Computed values

## K2Be2O3 in I213
DFT-r2SCAN results
formation energy: -2.23 eV per atom

## calcite-type zinc carbonate
mBJ results
hole mass (harmonic mean over directions): 1.971 m_e

## Si2GeSn in P-4m2, -1% biaxial strain in the (001) plane
DFT-PBEsol results
elastic constant C44: 55.72 GPa
energy relative to the unstrained cell: 1.875 meV/atom
mean in-plane stress, positive in tension: -1.255 GPa
Poisson's ratio (Hill average): 0.241
longitudinal speed of sound in a polycrystal: 5.576 km/s
transverse speed of sound in a polycrystal: 3.259 km/s

## hafnium oxide (HfO2) in Pca21
PBE0 results
volume: 11.1 Å³ per atom
expt.: HfO2 (P21/c): volume 11.53 Å³/atom (diffraction)